When ScRhGe (Pnma) is calculated with DFT-r2SCAN, the states at the Fermi level is 0.34 per eV per atom.

We ran r2SCAN + SOC on electron carriers in ordered W₀.₅Mo₀.₅S₂ (P-6m2) (remark: The undoped crystal's own electrons and holes change the coefficient by 10 μV/K or more up to 10¹⁸ per cm³ at 900 K, and the second set's often at heavier doping and lower temperature too. Those values hang on the gap, and on giving electrons and holes the same relaxation time. r2SCAN usually makes a gap too narrow. HSE06 gives these bands a gap of 1.34 eV) and found that its Seebeck coefficient at 300 K (doping 1e+18 per cm³) is -584 μV/K, its Seebeck coefficient at 300 K (doping 1e+19 per cm³) is -386 μV/K, its Seebeck coefficient at 300 K (doping 1e+20 per cm³) is -200 μV/K and its Seebeck coefficient at 300 K (doping 1e+21 per cm³) is -72 μV/K.

We ran r2SCAN + SOC on CsRbThCl₆ (P-31c) and found that its r2SCAN gap with the coupling is 5.23 eV.

When Bi₂(SO₄)₃ (R-3) is calculated with r2SCAN with independent particles and HSE06's gap, where absorption reaches 1 per μm (remark: by direct transitions alone, 0.07 eV above the indirect gap), the photon energy at which absorption reaches 1 per μm is 6.05 eV.

We ran DFT-r2SCAN on YRhIn (P-62m) and found that its permittivity at 633 nm (ε1) is 1.0 and its permittivity at 633 nm (ε2) is 13.

When V2CoNi5 (Pbam) is calculated with DFT-r2SCAN, the site moments (V) is 0.97 μB and the site moments (Co) is -1.25 μB.

When NbMo15 (Pm-3m) is calculated with DFT-r2SCAN, the elastic constant (C11) is 484 GPa, the elastic constant (C12) is 158 GPa and the elastic constant (C44) is 100 GPa.

When hole transport in Ag₂In₂SeS₃ (C2) is calculated with r2SCAN + SOC (remark: The undoped crystal's own electrons and holes change the coefficient by 10 μV/K or more up to 10¹⁹ per cm³ at 900 K, and the second set's often at heavier doping and lower temperature too. Those values hang on the gap, and on giving electrons and holes the same relaxation time. r2SCAN usually makes a gap too narrow. HSE06 gives these bands a gap of 1.36 eV), the Seebeck coefficient at 600 K (doping 1e+18 per cm³) is 632 μV/K, the Seebeck coefficient at 600 K (doping 1e+19 per cm³) is 438 μV/K, the Seebeck coefficient at 600 K (doping 1e+20 per cm³) is 256 μV/K and the Seebeck coefficient at 600 K (doping 1e+21 per cm³) is 122 μV/K.

We ran DFT-r2SCAN on Bi2O2ClI (P4mm) and found that its volume is 22.5 Å³ per atom.

When ScNi (Pm-3m) is calculated with BLYP, the energy of formation is -0.60 eV per atom. Measurements on ScNi (Pm-3m) find a formation enthalpy of -89.3 kJ/mol (by direct synthesis calorimetry).

We ran DFT-HSE06 on CaIrO3-type MgGeO₃ and found that its calculated widest gap near the Fermi level is 4.804 eV and its calculated gap between filled and empty levels is 4.804 eV. In experiments on MgGeO3 (Pbca), the optical gap is 5.68 eV (polycrystal, 295 K, diffuse reflectance).

We ran DFT-r2SCAN on Cs₄PrAc₃O₈ (R-3m) (remark: 4f levels left out) and found that its energy above hull is 8 meV/atom, its density is 6.88 g/cm³ and its formation energy with spin-orbit coupling is -2.707 eV/atom.

We ran r2SCAN shifted to the HSE06 gap on LiSb₄F₁₃ (I-4) and found that its refractive index at long wavelengths is 1.68, its electronic permittivity is 2.82, its refractive index at 589 nm is 1.71, its birefringence at long wavelengths is 0.028, its birefringence at 589 nm is 0.031 and its Abbe number is 38.

We ran DFT-r2SCAN on B2 TaMo and found that its wavelength (dip in reflectance) is 480 nm and its reflectance (dip in reflectance) is 48 %.

We ran DFT-r2SCAN on ZrNbMn₂ (P4/mmm) and found that its unscreened plasma energy of free electrons is 4.84 eV, its least unscreened plasma energy over polarisations is 3.61 eV, its lowest plasmon is 11.76 eV, its sunlight absorbed by an opaque piece is 43 %, its daylight through a 10 nm film is 27 % and its width of hyperbolic range is 0.00 eV.

We ran r2SCAN+rVV10 on Fm-3m HoS (100)/R3c BiFeO₃ (11-20) and found that its shortest distance across is 2.08 Å and its interface dipole is -1.71 eV.